Computed values

- rhombohedral Sn2SbTe [R-3m]: r²SCAN median-to-maximum ratio of the plasma frequencies along the three principal axes 1, planar-surface α_s 26 %, T_vis (daylight, 10 nm thick film) 12 %, plasmonic quality factor −ε_1/ε_2 at 532 nm 0.78, reflectivity at 532 nm 75 %, variation of reflectance R with polarisation at 532 nm 1 points
- hexagonal Sc5Sb [P-62m]: r²SCAN magnetic polarization J 0.086 T, spin polarization P at the Fermi energy 6 %
- monoclinic Ca2ZnRhO6 [C2/m]: r²SCAN E_f -1.9 eV per atom
- monoclinic NaBa2Cu3S5 [C2/m]: HSEsol E_f -1.2 eV per atom
- tetragonal Ag2HgSiS4 [I-42m], silver vacancy defect, at the chemical potential limit most favorable to the defect: r²SCAN with HSE06 band edges formation energy with the Fermi level at midgap 0.20 eV
- hexagonal BaAl(BO3)F2 (barium aluminum borate difluoride) [P-62c], neutral fluorine vacancy defect, under fluorine-rich conditions: r²SCAN formation energy of the unrelaxed defect 6.85 eV, net magnetic moment change Δμ 1 Bohr magnetons
- Ba3Si4P6 [P21/m], Ba vacancy, site 2e at 0.91 0.25 0.64, in the growth that favours it most: r²SCAN with HSE06 band edges (remark: further charges may be stable) E_form at the VBM (q = -2) 2.00 eV
- orthorhombic Ti3Mn4AlH [Pmmm]: r²SCAN crystallographic density D_x 5.39 g/cm^3, cohesive energy 3.88 eV per atom, electronic density of states at the Fermi level N(E_F) 0.73 per eV per atom
- double perovskite lanthanum magnesium titanate, p-type conduction: r²SCAN+SOC peak τ-scaled power factor σS²/τ at room temperature 11 ×10¹⁰ W/(m K² s), peak τ-scaled power factor σS²/τ at 600 K 21 ×10¹⁰ W/(m K² s), peak τ-scaled power factor σS²/τ at 900 K 23 ×10¹⁰ W/(m K² s)
- monoclinic Sb2(SO4)3 (antimonous sulfate) [P21/c], oxygen vacancy defect, on the 4e position, fractional coordinates 0.21, 0.06, 0.07: r²SCAN with HSE06 band edges (remark: further charges may be stable) ZPL position for electron capture by a center of charge +2 3.25 eV, classical barrier for nonradiative electron capture in the +2 charge state 0.00 eV
- monoclinic C10H18O5 [C2]: r²SCAN+rVV10 CBM effective mass 1.70 m_e
- Hf3Se4 [C2/m]: r²SCAN stiffness coefficient c44 39.6 GPa, stiffness coefficient c55 35.6 GPa, stiffness coefficient c66 65.9 GPa, stiffness coefficient c15 -20.1 GPa, stiffness coefficient c25 4.6 GPa, stiffness coefficient c35 10.1 GPa
- tetragonal Ti4NiIr [P4/mmm]: r²SCAN ⟨V_Bader⟩(Ni) 18.0 Å3, ⟨V_Bader⟩(Ir) 22.2 Å3
- orthorhombic Sc5MgRu6 [Immm]: r²SCAN intensity reflection coefficient at 450 nm 40 %, intensity reflection coefficient at 550 nm 28 %, intensity reflection coefficient at 633 nm 51 %, intensity reflection coefficient at 650 nm 58 %
- TlInPaBr6 [P-31c]: r²SCAN+rVV10 convex hull distance ΔE_hull 44 meV/atom, cohesive energy 3.60 eV per atom, crystallographic density D_x 4.92 g/cm^3, formation enthalpy with spin-orbit coupling -1.274 eV per atom
- rhombohedral ordered In0.75Ga0.25Te0.5Se0.5 [R3m], under +0.75% shear between [1-100] and [11-20]: rVV10 lowest q = 0 optical phonon frequency ν_opt (minus sign if imaginary) 18.46 1/cm
- cubic IrIn2 [Fm-3m]: HSE06 density of states N(E) averaged over approximately E_F ± 0.2 eV 0.401 states/eV per atom, Fermi velocity averaged over the Fermi surface 10.37 10⁵ m/s
- CaO2H2(0001) covered by LaPd3(111): r²SCAN+rVV10 (remark: this method failed a lab check: work of separation) separation work 0.818 J m⁻²
- Be2SeS [I-42d], Li on Be's site: DD-RSH-CAM (remark: further charges may be stable) ε(−/0) − E_v 0.63 eV, E_c − ε(−/0) 3.59 eV
- ThOSe [P4/nmm], on the r2SCAN structure: HSE06 with spin-orbit coupling calculated E_g^dir 1.36 eV; vs measured: band gap 1.65 eV (single crystal, single-crystal optical absorption)
- monoclinic SrCaCuO3 [C2/m]: HSE06 magnitude of the largest Cu magnetic moment within atomic spheres 0.64 Bohr magnetons
- hexagonal AsSb [P63/mmc]: r²SCAN+rVV10 atomic volume 25 Å^3/atom; vs measured: AsSb (R-3m): volume 25.35 Å³/atom (diffraction)
- Sr4CaCdN2Bi2 [P4/mmm], 1 + 1 superlattice: PET-MAD-S 1.6 (machine-learned potential) atomic volume 26 Å^3/atom
- orthorhombic BaCu2Al3 [Cmcm]: r²SCAN length of lattice vector a 10.90 angstrom, lattice constant b 8.101 angstrom, unit cell dimension c 5.179 angstrom